Computed values

1. Ba3Gd2Th5As10 (space group R-3m): r2SCAN+rVV10 average volume per atom 29.2 Å3/atom
2. Mg3ZnO4 (space group Pm-3m): SevenNet-0 (machine-learned potential) average volume per atom 9.8 Å3/atom
3. rock salt magnesium sulphide (space group Fm-3m), +2% biaxial strain in the (001) plane: PBE+D3(BJ) average volume per atom 18.1 Å3/atom; vs experimental value: unstrained MgS (Fm-3m): volume = 17.61 Å³/atom (diffraction)
4. BaIr2Si2 (space group P21/c): r2SCAN+rVV10 average volume per atom 20.4 Å3/atom
5. AlCu2Ag (space group P-3m1): RPBE average volume per atom 15.0 Å3/atom
6. NiPd2F6 (space group P-31m): r2SCAN+U average volume per atom 12.5 Å3/atom
7. IrRu3Gd2 (space group P63/mmc): r2SCAN average volume per atom 17.9 Å3/atom
8. Pb6NdLi (space group P4/mmm): r2SCAN average volume per atom 28.6 Å3/atom
9. TaSiC2 (space group P3m1): PBEsol average volume per atom 12.2 Å3/atom
10. B2 GaRu (space group Pm-3m), +2% biaxial strain in the (110) plane: r2SCAN average volume per atom 13.8 Å3/atom; vs experimental value: unstrained GaRu (Pm-3m): volume = 13.64 Å³/atom (diffraction)
11. Al6WCu (space group P4/mmm): PBEsol average volume per atom 14.9 Å3/atom
12. Ba2GaSi3 (space group P-6m2): PBEsol average volume per atom 25.0 Å3/atom